First-principles data

| Crystal | Symmetry | System | measured | Functional | Atomic volume [Å3/atom] |
|---|---|---|---|---|---|
| vanadium iron boride V2FeB2 | P4/mbm, No. 127 | - | - | r2SCAN meta-GGA | 9.4 |
| beta-ErH2 | - | -2% biaxial strain in the (110) plane | unstrained ErH2 (Fm-3m): volume 11.20 Å³/atom (diffraction) | r2SCAN meta-GGA | 11.0 |
| HfPtNiCu intermetallic | Pmmm, No. 47 | - | - | mBEEF | 14.0 |
| LaYPd4In2 intermetallic | P-6m2, No. 187 | - | - | r2SCAN meta-GGA | 21.1 |